DFT results

| formula | space group | case | lab value | method | result |
|---|---|---|---|---|---|
| Tm(SO4)(OH) | P21/c | - | - | DFT-r2SCAN | constant-volume heat capacity (Cv, 50 K) 20.8 J/(mol K); constant-volume heat capacity (Cv, 100 K) 52.0 J/(mol K); constant-volume heat capacity (Cv, 200 K) 95.2 J/(mol K); constant-volume heat capacity (Cv, 298 K) 123.2 J/(mol K); constant-volume heat capacity (Cv, 600 K) 164.0 J/(mol K); constant-volume heat capacity (Cv, 1000 K) 180.8 J/(mol K) |
| Nb8PdSb4Si2 | I-42m | - | - | DFT-r2SCAN | energy above the convex hull 0.0 meV atom⁻¹; cohesive energy 5.54 eV/atom; DOS(E_F) 0.52 per eV per atom; Sommerfeld parameter γ from the bare DOS at E_F 18.4 mJ/(mol K²); ρ_calc 8.41 g cm⁻³; E_form (SOC) -0.533 eV/atom |
| BF7Sn2 | Pnma | - | - | r2SCAN+rVV10 | constant-volume heat capacity (Cv, 50 K) 73 J/(mol K); constant-volume heat capacity (Cv, 100 K) 121 J/(mol K); constant-volume heat capacity (Cv, 200 K) 171 J/(mol K); constant-volume heat capacity (Cv, 298 K) 197 J/(mol K); constant-volume heat capacity (Cv, 600 K) 230 J/(mol K); constant-volume heat capacity (Cv, 1000 K) 242 J/(mol K) |
| MgGa12Al6 | R-3m | - | - | DFT-r2SCAN | energy above the convex hull 100 meV atom⁻¹; cohesive energy 2.94 eV/atom; DOS(E_F) 0.34 per eV per atom; Sommerfeld parameter γ from the bare DOS at E_F 15.2 mJ/(mol K²); ρ_calc 4.87 g cm⁻³ |
| K2O8V3 fresnoite | - | - | highest zone-centre phonon 972 cm⁻¹ (fresnoite, single crystal, polarised Raman scattering) | harmonic phonons in HSE06 (with PBEsol+U's Born charges) | HSE06 vibrational entropy S_vib at 298 K 320 J/(mol K); heat capacity at 298 K in the harmonic approximation (HSE06) 243 J/(mol K); HSE06 ratio of the top to the bottom of the first phonon gap (1 if gapless) 1.11; highest zone-centre mode wavenumber from HSE06 neglecting LO/TO splitting 1056 cm⁻¹; HSE06 imaginary soft-mode frequency (most negative value, 0 if none) 0 cm⁻¹; lowest HSE06 optical phonon frequency at Γ (negative if imaginary) 34 cm⁻¹ |
| LiCu2Ga4 | P4/mmm | - | - | r2SCAN, harmonic, at constant volume | constant-volume heat capacity at 298 K (r2SCAN, harmonic approximation) 163.1 J/(mol K) |
| Fe3IrSc2 | P6_3/mmc | - | - | DFT-r2SCAN | energy above the convex hull 40 meV atom⁻¹; cohesive energy 5.30 eV/atom; DOS(E_F) 0.55 per eV per atom; Sommerfeld parameter γ from the bare DOS at E_F 7.74 mJ/(mol K²); ρ_calc 8.19 g cm⁻³; E_form (SOC) -0.440 eV/atom |
| CoMg4 | Ibam | - | - | DFT-r2SCAN | energy above the convex hull 89 meV atom⁻¹; cohesive energy 2.22 eV/atom; DOS(E_F) 0.36 per eV per atom; Sommerfeld parameter γ from the bare DOS at E_F 4.30 mJ/(mol K²); ρ_calc 2.66 g cm⁻³ |
| AgCuSnTe4Zn | I-4 | - | - | r2SCAN, harmonic | r²SCAN-calculated S_vib at 298 K 354.4 J/(mol K); ω_max(Γ) (r2SCAN, no LO-TO splitting) 187 cm⁻¹; phonon ω_min (r2SCAN, negative if imaginary, else 0) 0 cm⁻¹; r2SCAN-calculated lowest optical vibrational frequency at Γ (minus sign for imaginary modes) 41 cm⁻¹; r2SCAN phonon frequency averaged over all modes 112 cm⁻¹; DFT-r2SCAN zero point energy 20.8 meV atom⁻¹ |
| Li2B6O9F2 | Cc | - | - | DFT-r2SCAN | constant-volume heat capacity (Cv, 50 K) 42 J/(mol K); constant-volume heat capacity (Cv, 100 K) 95 J/(mol K); constant-volume heat capacity (Cv, 200 K) 188 J/(mol K); constant-volume heat capacity (Cv, 298 K) 256 J/(mol K); constant-volume heat capacity (Cv, 600 K) 376 J/(mol K); constant-volume heat capacity (Cv, 1000 K) 431 J/(mol K) |
| L12 AlFe3 | - | - | AlFe3 (ordered bcc, Fm-3m): density 6.67 g/cm³ | DFT-r2SCAN | energy above the convex hull 12 meV atom⁻¹; cohesive energy 4.57 eV/atom; DOS(E_F) 0.38 per eV per atom; Sommerfeld parameter γ from the bare DOS at E_F 3.60 mJ/(mol K²); ρ_calc 6.68 g cm⁻³ |
| CsNpO8P2 | P-3 | - | - | DFT-r2SCAN | phonon entropy at 50 K 43 J/(mol K); phonon entropy at 100 K 102 J/(mol K); phonon entropy at 200 K 199 J/(mol K); phonon entropy at 298 K 275 J/(mol K); phonon entropy at 600 K 442 J/(mol K); phonon entropy at 1000 K 583 J/(mol K) |
| In2PdTi3 | P4/mmm | - | - | DFT-r2SCAN | energy above the convex hull 19 meV atom⁻¹; cohesive energy 4.18 eV/atom; DOS(E_F) 0.49 per eV per atom; Sommerfeld parameter γ from the bare DOS at E_F 6.96 mJ/(mol K²); ρ_calc 7.36 g cm⁻³ |
| GaInO4Zn | R3m | - | - | DFT-r2SCAN | phonon entropy at 50 K 8.4 J/(mol K); phonon entropy at 100 K 32.2 J/(mol K); phonon entropy at 200 K 87.5 J/(mol K); phonon entropy at 298 K 136.5 J/(mol K); phonon entropy at 600 K 242.2 J/(mol K); phonon entropy at 1000 K 327.6 J/(mol K) |
| S3SeSn3 | P2_1/m | - | - | r2SCAN+rVV10 | constant-volume heat capacity (Cv, 50 K) 66.5 J/(mol K); constant-volume heat capacity (Cv, 100 K) 116.9 J/(mol K); constant-volume heat capacity (Cv, 200 K) 154.7 J/(mol K); constant-volume heat capacity (Cv, 298 K) 164.5 J/(mol K); constant-volume heat capacity (Cv, 600 K) 172.2 J/(mol K); constant-volume heat capacity (Cv, 1000 K) 173.6 J/(mol K) |
| Co3Ge2Sn | P6/mmm | - | - | a learned potential, harmonic, on a structure that the potential relaxed and DFT didn't | edge ratio ν_high/ν_low of the lowest-lying vibrational band gap predicted by an ML potential (1 for a gapless spectrum) 1; ZPE (MLIP) 35.1 meV atom⁻¹; vibrational entropy at 298 K by a learned potential 183.0 J/(mol K) |
| CNb2Si | P6_3/mmc | - | - | PBEsol+DMFT | γ_el 3.244 mJ/(mol K²) |
| NiCu | Pmmn | - | - | DFT-r2SCAN | energy above the convex hull 62 meV atom⁻¹; cohesive energy 4.21 eV/atom; DOS(E_F) 0.90 per eV per atom; Sommerfeld parameter γ from the bare DOS at E_F 4.22 mJ/(mol K²); ρ_calc 9.29 g cm⁻³ |
| CoMoTaTi | Imm2 | - | - | PBEsol+DMFT | γ_el 15.376 mJ/(mol K²) |
| Hf4TiN5 | R-3m | - | - | DFT-r2SCAN | energy above the convex hull 44 meV atom⁻¹; cohesive energy 7.29 eV/atom; DOS(E_F) 0.33 per eV per atom; Sommerfeld parameter γ from the bare DOS at E_F 7.9 mJ/(mol K²); ρ_calc 12.33 g cm⁻³; E_form (SOC) -1.875 eV/atom |
| PdPt3 | I4/mmm | in the PdCu3 lattice | - | PBEsol+DMFT | γ_el 12.608 mJ/(mol K²) |
| Cu4Sc3Sn2 | P-62m | - | - | DFT-r2SCAN | energy above the convex hull 101 meV atom⁻¹; cohesive energy 4.19 eV/atom; DOS(E_F) 0.61 per eV per atom; Sommerfeld parameter γ from the bare DOS at E_F 13.05 mJ/(mol K²); ρ_calc 6.49 g cm⁻³; E_form (SOC) -0.391 eV/atom |
| As6CoPd (100) | C2/m | 8.4 Å thick film | - | PBEsol+DMFT | γ_el 4.928 mJ/(mol K²) |
| La6Sc2Mg | C2/m | - | - | DFT-r2SCAN | energy above the convex hull 63 meV atom⁻¹; cohesive energy 3.68 eV/atom; DOS(E_F) 1.27 per eV per atom; Sommerfeld parameter γ from the bare DOS at E_F 27.00 mJ/(mol K²); ρ_calc 5.34 g cm⁻³ |